MgSTe3Zn3 in Amm2, No. 38; PBEsol0; calculated smallest direct gap: 2.028 eV
GaS in R3m, No. 160, under biaxial strain of +3% in the (0001) plane, other dimensions fixed; r2SCAN+D3(BJ); calculated smallest direct gap: 1.581 eV; vs experimental value: unstrained GaS (P63/mmc): smallest direct gap 2.92 eV (modulated reflectance at room temperature)
Mg4HgS2Te3 in Cm, on the lattice of Cd4HgS2Te3; WC; calculated smallest direct gap: 1.161 eV
PtS8SnTi2 in P3m1, No. 156; r2SCAN+rVV10; calculated smallest direct gap: 0.633 eV
scheelite-type BaWO4 in I41/a, -1% biaxial strain in the (001) plane; DSH; calculated smallest direct gap: 8.191 eV
AsGaSZn in R3m, No. 160, (0001) in-plane biaxial strain of +0.75%; DD-RSH-CAM; calculated smallest direct gap: 2.029 eV
Cd2HgTe6Zn3 in P3m1, No. 156; HSE06; calculated smallest direct gap: 1.240 eV; hole mass (harmonic mean over directions): 0.257 m_e
BeCd3SSe3 in P3m1, No. 156; r2SCAN; calculated smallest direct gap: 1.300 eV
In3NAsSb in Cm, (010) surface, 6.1 Å film; PBEsol; calculated smallest direct gap: 0.694 eV
BaCa2I6 in R-3m, No. 166, lattice parameters set to BaPb2I6 values; r2SCAN+rVV10; calculated smallest direct gap: 4.063 eV
GaSe2 in P1, No. 1; TASK; calculated smallest direct gap: 1.476 eV
Ag3KS2Se2Zr in Cmm2, No. 35, (001) in-plane biaxial strain of +1%; r2SCAN0; calculated smallest direct gap: 3.828 eV